## MoFeSn (F4̄3m)
r2SCAN results
mean Bader basin volume (Mo): 16.7 Å³
mean Bader basin volume (Fe): 13.8 Å³
mean Bader basin volume (Sn): 19.4 Å³

## La2Mn2O5 (Pbam)
PBEsol results
net moment: 0.80 μB/atom

## K₂Sc₂NpS₆ (C2/m)
r2SCAN+rVV10 results
largest spin moment within a sphere: 2.91 μB

## PtAuBi₆ (R3̄)
r2SCAN+rVV10 results
permittivity at 633 nm (ε1): -19
permittivity at 633 nm (ε2): 23

## CaIrIn (P-62m)
r2SCAN results
states at Fermi level with spin-orbit coupling: 0.42 per eV per atom

## GaSb (gallium(III) antimonide), zinc diffusing interstitially, q = 0
HSE06 results
remark: At the lowest form or the saddle a carrier is only weakly bound, and spreads over much of the supercell
migration barrier (in all three dimensions): 1.57 eV

## Ba5OS4 (R-3m), temperature: 900, bands: hse06, carriers: electrons, doping: 19
AMSET without the carriers' screening of phonons (r2SCAN's bands fitted to HSE06's, with spin-orbit coupling) results
mobility of electrons at 900 K by AMSET: 4 cm²/(V s)
mobility of electrons at 900 K by AMSET along the second-best axis: 4 cm²/(V s)
share of polar phonons in the pure crystal's scattering of electrons at 900 K: 98 %
rate at which polar phonons scatter electrons in the pure crystal at 900 K: 861.5 per ps
mobility with 10¹⁹ electrons per cm³ at 900 K by AMSET: 4 cm²/(V s)
conductivity with 10¹⁹ electrons per cm³ at 900 K by AMSET: 6 S/cm

## chalcopyrite copper indium selenide
HSE06+D3 results
isotropic shear modulus: 23.3 GPa
isotropic Young's modulus: 62.6 GPa
isotropic Poisson's ratio: 0.342
elastic constant C11: 83.2 GPa
elastic constant C12: 56.5 GPa
elastic constant C13: 57.4 GPa
observed: shear modulus = 21.81 GPa (polycrystal, 295 K, from pulse-echo speeds of sound), Young's modulus = 68.8 GPa (chalcopyrite, ultrasound), Poisson's ratio = 0.35 (polycrystal, 295 K, from pulse-echo speeds of sound)